K5Te3 (I4/m), compare: mixture by PBEsol → GGA-PBEsol atomic volume 36.61 Å^3/atom, energy of formation ΔE$_{f}$ (GGA-PBEsol) -0.957 eV atom⁻¹ [experiment: volume 38.71 Å³/atom (diffraction)]
Au$_{2}$SnS$_{3}$ (Cmc2$_{1}$) by r²SCAN + spin-orbit coupling → relaxation-time-normalized electrical conductivity of the undoped crystal parallel to the a axis at 900 K 0.0015 ×10¹⁸ per Ω m s, relaxation-time-normalized electrical conductivity of the undoped crystal parallel to the b axis at 900 K 0.0019 ×10¹⁸ per Ω m s, intrinsic σ/τ along c at 900 K 0.0026 ×10¹⁸ per Ω m s
CuMnTeO$_{6}$ (P4$_{2}$nm) by HSE06 → largest unsigned sphere-projected magnetic moment among manganese sites 2.81 Bohr magnetons, largest unsigned sphere-projected magnetic moment among copper sites 0.84 Bohr magnetons
V$_{2}$O$_{3}$F (Imma) by HSE06 → high-frequency dielectric constant 5.56, refractive index (RI) 2.36, birefringence Δn 0.172, optical reflectivity at photon energies below E$_{g}$ 0.164, α$_{e}$ 9.08 Å³ per formula unit
Ag$_{3}$FeF$_{8}$ (010) (P1), 2 F termination above 2 Ag, from the bulk band edges by r2SCAN → surface electron affinity 6.60 eV
orthorhombic CePd2Al (Pnma) by r2SCAN → density 8.10 g/cm3
hexagonal dysprosium hydroxide, p-type conduction by HSE06 → thermopower S with 1e+18 carriers/cm³ at 900 K 711 μV K⁻¹, thermopower S with 1e+19 carriers/cm³ at 900 K 513 μV K⁻¹, thermopower S with 1e+20 carriers/cm³ at 900 K 320 μV K⁻¹, thermopower S with 1e+21 carriers/cm³ at 900 K 157 μV K⁻¹
Ba2CuZn3Sn4 (P-4m2) by r2SCAN → interband ε$_{2}$ averaged over 800–2500 nm 24
Ti$_{2}$CrGa (P4/mmm) by r2SCAN → MFA critical temperature T$_{c}$ 580 K, asymptotic Curie temperature 456 K, width of the magnon spectrum 381 meV
C2/m CuAl(11-2) on P-3m1 SrZn2As2(10-11) by r²SCAN+rVV10 with HSE06 band edges (remark: this method failed a lab check: a barrier's change between two metals on one substrate) → E$_{c}$ − E$_{F}$ at the interface 0.757 eV, E$_{F}$ − E$_{v}$ at the interface 0.330 eV
InGaF$_{6}$ (R-3) by r2SCAN → electron DOS effective mass 0.51 m₀, N$_{c}$ at 300 K 9.3e+18 cm^-3, m$_{h}$* 6.9 m₀, hole DOS mass m$_{dh}$ 13 m₀, effective DOS N$_{v}$ (T = 300 K) 1.1e+21 cm^-3, energy offset between the first and second valence bands 0.00 eV
monoclinic zirconia, lanthanum-calcium pair (LaZr–CaZr) by HSE06 (remark: the host may rearrange around Ca_Zr–La_Zr(0)) → defect magnetic moment μ in the q = 0 state 1 Bohr magnetons
NbAgCo3Ni (R3m) by MACE-MPA-0 (machine-learned potential) → bulk modulus 202 GPa
monolayer ZrNBr stacked on monolayer HfS$_{3}$ by r²SCAN+rVV10 with HSE06 band edges (remark: this method failed a lab check: barrier for holes) → ΔE$_{v}$ (HfS$_{3}$ relative to ZrNBr) 0.408 eV
Sc2MgH2 (I4/mmm) by r2SCAN → ħω_p 3.45 eV, rms band velocity at the Fermi level 4.48 ×10⁵ m/s, ρ$_{0λ}$ product 18.7 ×10⁻¹⁶ Ω m², lowest plasma frequency ω$_{p}$ 2.34 eV, largest principal plasma frequency 3.89 eV, resistivity–mean free path product along the best axis 14.5 ×10⁻¹⁶ Ω m²
Tl2U3WO12 (P-1) by r²SCAN+U → formation energy from the elements -2.69 eV atom⁻¹
CoNi$_{3}$P$_{8}$ (0001) (R-3), no spin by r2SCAN → surface energy per unit area 1.38 J/m2
chursinite (Hg$_{3}$AsO$_{4}$) by r2SCAN → formation energy relative to the convex hull 0.0 meV/atom, cohesion energy 2.77 eV atom⁻¹, density 8.82 g/cm3, energy of formation including the spin-orbit interaction -0.817 eV atom⁻¹
MgNi(TeO$_{3}$)$_{2}$ (C2/c) by r²SCAN+U → m$_{e}$* 2.60 m₀
AuInAl (R-3m) by r2SCAN → E$_{p}$,mid/E$_{p}$,max of the three principal plasma energies 1, solar absorptance of a flat surface 30 %, visible light transmittance of a film 10 nm thick 30 %, −ε$_{1}$/ε$_{2}$ at 350 nm 1.07, reflectance at 350 nm 68 %, ΔR between polarizations at 350 nm 5 points
CoPt (P4/nmm) by r2SCAN → R at λ = 450 nm 63 %, R at λ = 550 nm 70 %, R at λ = 633 nm 72 %, R at λ = 650 nm 72 %
PtNO$_{2}$F$_{6}$ (Cmmm), -1.6% uniaxial strain along [010] by rev-vdW-DF2 → volume per atom 12.8 Å^3/atom
AgBiTi$_{2}$O$_{6}$ (R3) by DD-r²SCANH with spin-orbit coupling → smallest vertical gap relative to the band gap E$_{g}$, both from DD-r2SCANH 0.21 eV
MoO3-II (P21/m), +3% uniaxial strain along [100] by HSE06+BSE → lowest direct exciton binding energy 1.509 eV, excitation energy of the lowest-lying bright excitonic state 3.872 eV, refractive index n at 589 nm with electron-hole interaction 2.398 [experiment: unstrained MoO3 (Pnma): refractive index 2.3]